Computed values

1. Y3CBr5 [P-1]: r2SCAN+rVV10 mean Bader charge (Y) 1.80 e, mean Bader charge (C) -1.62 e, mean Bader charge (Br) -0.76 e
2. C5H3CuIN3S [P21/c]: r2SCAN+rVV10 energy above hull 345 meV/atom, cohesive energy 4.77 eV/atom, density 2.64 g/cm³, formation energy with spin-orbit coupling 0.135 eV/atom
3. SrGaP [P4/nmm]: r2SCAN meta-GGA lowest optical phonon at the zone centre (negative if imaginary) -63.37 cm⁻¹
4. VU2K3Te6 [C2/m]: r2SCAN+rVV10 site moments (U) 2.53 μB, site moments (V) 2.63 μB
5. Ru2RbO6 [P63/mcm]: r2SCAN meta-GGA density 4.40 g/cm³, energy above competing phases 30 meV/atom, cohesive energy 4.57 eV/atom, states at Fermi level 0.18 per eV per atom
6. Mo2CaBa3O9 [C2], at T = 300 K: r2SCAN+U median free path (heat carriers) 16 nm, median speed (heat carriers) 2.6 km/s, median lifetime (heat carriers) 6.0 ps
7. SnZnCuAgSe4 [I-4], hole transport: r2SCAN + spin-orbit coupling (remark: The undoped crystal's own electrons and holes change the coefficient by 10 μV/K or more up to 10¹⁸ per cm³ at 300 K, up to 10¹⁹ at 600 K and up to 10²⁰ at 900 K, and the second set's often at heavier doping and lower temperature too. Those values, of which some even have their sign reversed, hang on the gap, and on giving electrons and holes the same relaxation time. r2SCAN usually makes a gap too narrow. HSE06 gives these bands a gap of 0.75 eV) Seebeck coefficient at 600 K (doping 1e+18 per cm³) -81 μV/K, Seebeck coefficient at 600 K (doping 1e+19 per cm³) 147 μV/K, Seebeck coefficient at 600 K (doping 1e+20 per cm³) 255 μV/K, Seebeck coefficient at 600 K (doping 1e+21 per cm³) 119 μV/K
8. SnGaAuZr [Pmmm]: r2SCAN meta-GGA interband ε2 (3 eV) 17, interband ε2 (5 eV) 10
9. Al12Ga6Ag [R-3]: r2SCAN meta-GGA electrons per atom (filled shells, Al 3p) 2.0, band centre from the Fermi level (filled shells, Al 3p) -4.45 eV
10. ScInS3 [Cmc21]: r2SCAN+rVV10 shear modulus 19.7 GPa, Young's modulus 50.7 GPa, Poisson ratio 0.29, density 3.65 g/cm³, hydrostatic bulk modulus 34.9 GPa, universal anisotropy index 2.5
11. AgTeSe [I4mm]: r2SCAN+rVV10 states at Fermi level with spin-orbit coupling 0.40 per eV per atom
12. Mn3N2 [I4/mmm], -3% uniaxial strain parallel to [001]: DFT (PBEsol) (remark: not the ground state) density of states within about 0.2 eV of the Fermi level 0.971 states/eV per atom, spin polarisation near the Fermi level -7.42 %, largest spin moment on one atom 2.328 μB, uniaxial stress, positive in tension -0.749 GPa; vs expt.: unstrained Mn3N2 (I4/mmm): ordered moment 3.4 μB (for Mn, 11 K, neutron powder diffraction)
13. NiTm2As2 [P63/mmc]: r2SCAN + spin-orbit coupling (remark: The undoped crystal's own electrons and holes change the coefficient by 10 μV/K or more up to 10²¹ per cm³ at 300 K, up to 10²¹ at 600 K and up to 10²¹ at 900 K, and the second set's often at heavier doping and lower temperature too. Those values, of which some even have their sign reversed, hang on the overlap, and on giving electrons and holes the same relaxation time. r2SCAN can close a real gap. In the DFT code and without spin-orbit coupling, HSE06 gives these bands no gap) undoped carriers of each sign (300 K) 8.7e+20 per cm³, undoped carriers of each sign (600 K) 9.5e+20 per cm³, undoped carriers of each sign (900 K) 1.1e+21 per cm³
14. Ni6Sc2O9 [P-31m]: r2SCAN+U density 5.70 g/cm³, energy above competing phases 55 meV/atom
15. Zn3CdS4 [I-42m]: HSE06 hybrid DFT calculated least direct gap 2.99 eV; vs expt.: Cd0.25Zn0.75S (alloy, P63mc): band gap 3.2 eV (film, optical absorption)
16. AgSrIO6 [P312]: HSE06 hybrid DFT sizes of the largest moments within atomic spheres (Ag) 0.79 μB, sizes of the largest moments within atomic spheres (O) 0.20 μB
17. Mo2WRu4Co [C2/m]: rSCAN density of states within about 0.2 eV of the Fermi level 0.829 states/eV per atom
18. MnN [P-1]: r2SCAN meta-GGA calculated band gap 0.55 eV
19. BiGa2BO6 [C2/c]: r2SCAN meta-GGA calculated band gap 3.59 eV
20. CdHg3Te4 [P-43m]: Boltzmann equation in r2SCAN+rVV10 share of the lattice thermal conductivity that is tunnelling between modes at 300 K by the Boltzmann equation in r2SCAN 15.00 %, mean width of the phonons, as a share of their frequency, at 300 K by the Boltzmann equation in r2SCAN 6.40 %
21. NiSr4Ba [C2/c]: r2SCAN meta-GGA bulk modulus 12 GPa
22. Zn6Au6Sr [Immm]: r2SCAN meta-GGA colour CIELAB (L*) 88, colour CIELAB (a*) 2, colour CIELAB (b*) 0.00, colour CIELAB (C*) 2
23. PdCaN [P42/mmc]: r2SCAN meta-GGA states at the Fermi level 0.41 per eV per atom
24. BaPdPtAl [R3m]: r2SCAN meta-GGA shear modulus 25.8 GPa, Young's modulus 68.4 GPa, Poisson ratio 0.32, density 8.20 g/cm³, hydrostatic bulk modulus 64.3 GPa, universal anisotropy index 0.24